## ordered Mg0.5Cd0.5SnAs2 (I-4, No. 82), Mg-on-Cd antisite (MgCd), in the growth that favours it most
r2SCAN+rVV10 with HSE06 band edges results
formation energy in the 0 charge state with the Fermi level at the valence band maximum: -0.03 eV

## AgHfTa (P4/nmm, No. 129)
PBEsol results
ρ_ph(300 K) in the ab plane: 21.40 μΩ-cm
phonon contribution to the c-axis resistivity at 300 K: 39.36 μΩ-cm
dimensionless electron–phonon coupling λ_el-ph: 0.540
electron mean free path (EMFP) at 300 K: 4.446 nm

## alpha-Sn (Fd-3m)
MS2 results
computed bandgap: 0.0 eV
experimental value: band gap = 0 eV (at an unstated temperature)

## CaLa3Zn3 (Cmmm, No. 65)
r2SCAN results
ρ × λ (worst axis): 44.3 ×10⁻¹⁶ Ω m²

## Ce4Cu4O4TeS3 (I4mm)
HSE06 results
net spin moment: 0.2 Bohr magnetons per atom

## BiMn6O12P (F-43m, No. 216)
r2SCAN+U results
mean Bi Bader volume: 16.0 Å3
mean Mn Bader volume: 9.4 Å3
mean P Bader volume: 2.7 Å3
mean O Bader volume: 12.8 Å3

## skutterudite-type nickel triphosphide
r2SCAN results
mean Bader effective charge Q_B of Ni: 0.21 e
mean Bader effective charge Q_B of P: -0.07 e

## FeNa4O3 (Cc, No. 9)
r2SCAN+U and HSE06 results
11 component of the elastic stiffness tensor in Voigt notation: 79.2 GPa
12 component of the elastic stiffness tensor in Voigt notation: 40.2 GPa
13 component of the elastic stiffness tensor in Voigt notation: 35.4 GPa
22 component of the elastic stiffness tensor in Voigt notation: 93.8 GPa
23 component of the elastic stiffness tensor in Voigt notation: 33.0 GPa
33 component of the elastic stiffness tensor in Voigt notation: 76.4 GPa

## ordered WS1.5Te0.5 (C2/m, No. 12), sheet, 1 layer
rVV10 results
cleaving energy: 0.5 J m-2

## BOPZn (R3m, No. 160)
G0W0 with spin-orbit coupling results
computed bandgap: 1.4 eV

## AgAl (Pmmn, No. 59)
r2SCAN results
mean Bader effective charge Q_B of Ag: -0.87 e
mean Bader effective charge Q_B of Al: 0.87 e

## InGaTeO6 (P-31c)
r2SCAN results
strongest infrared line wavenumber: 519 cm⁻¹
I_IR of the strongest band: 1921 km/mol
total infrared absorption intensity: 6132 km/mol
largest ω_LO among the polar modes: 754 cm⁻¹

## Hf2RuPt (Pmmm)
r2SCAN results
calculated density: 15.54 g cm⁻³
mean nearest-neighbour (NN) spacing: 2.830 angstrom
unit cell dimension a: 3.247 angstrom
lattice parameter b: 4.636 angstrom
unit-cell edge length c: 4.638 angstrom
⟨d_NN⟩ (Hf site, 12-fold coordination): 2.975 angstrom

## Hf3Ru2Zn (P4/mmm, No. 123)
r2SCAN results
mean Bader effective charge Q_B of Hf: 1.46 e
mean Bader effective charge Q_B of Ru: -1.66 e
mean Bader effective charge Q_B of Zn: -1.06 e

## ordered In0.5Al0.5P0.5As0.5 (P3m1, No. 156), -3% uniaxial strain along [1-100]
PBEsol results
remark: doubtful
CBM effective mass: 0.36 m0

## CrSi/Si(110) interface, with Ag segregation
r2SCAN with HSE06 band edges results
remark: this method failed its lab check
electron barrier height: 0.55 eV
hole barrier height: 0.57 eV